- Au₆InSn (P-6m2): r²SCAN+SOC cell volume per atom 19.0 Å³/atom
- AsHfRbS (P2₁/m): r²SCAN cell volume per atom 25.7 Å³/atom
- MgO₃Zn₂ (I-4m2), +2% biaxial (001) strain at constant perpendicular cell length: PBEsol+U theoretical minimum direct band gap 1.824 eV; vs measured: MgO3Zn2 (alloy, P63mc): band gap = 3.99 eV (film, optical transmission)
- rhombohedral Bi₂Te₃: PBE, Reuss's bound, as under hydrostatic pressure bulk elastic modulus 9 GPa; vs measured: bulk modulus = 28.1 GPa (powder, equation-of-state fit below 3.2 GPa)
- Rb2SrBeH6 (P3): r²SCAN mass density 2.65 g cm⁻³, ΔE vs. competing phases 81 meV per atom, cohesive energy (E_coh) 2.49 eV per atom
- InK₃O₈V₂ (P-3m1): r²SCAN shifted to the HSE06 gap static refractive index n(0) 1.84, high-frequency relative permittivity 3.38, index of refraction at 589 nm 1.88, birefringence in the long-wavelength limit 0.075, double refraction for 589 nm light 0.080, Abbe value 30
- BaOSeZn (Cmcm): r²SCAN E_form -1.99 eV per atom
- SSn₃Te₂ (C2/c): HSE06 theoretical bandgap energy 0.00 eV
- LaS₃Y (Pnma), calculated at 300 K: r²SCAN median mean free path of heat carriers 21 nm, median group speed of heat-conducting phonon modes 2.7 km/s, median phonon scattering time for heat-carrying modes 7.4 ps
- Al₆MgPd(101) surface (P4/mmm): r²SCAN surface energy per unit area 1.05 J/m^2
- La₂O₃(0001) (P-3m1)/SrTe(100) (Fm-3m): r²SCAN+rVV10 with HSE06 band edges valence band offset ΔEv (positive if lower in SrTe) -1.98 eV, conduction band offset ΔEc (positive if lower in SrTe) 1.09 eV
- ordered CdTe₀.₂₅Se₀.₇₅ (R3m), F-for-Se substitution, site at 0 0 0.06, multiplicity 3, Wyckoff letter a: HSE06 (1+/0) level relative to the valence band maximum 0.90 eV, (1+/0) level's depth below the conduction band minimum 0.01 eV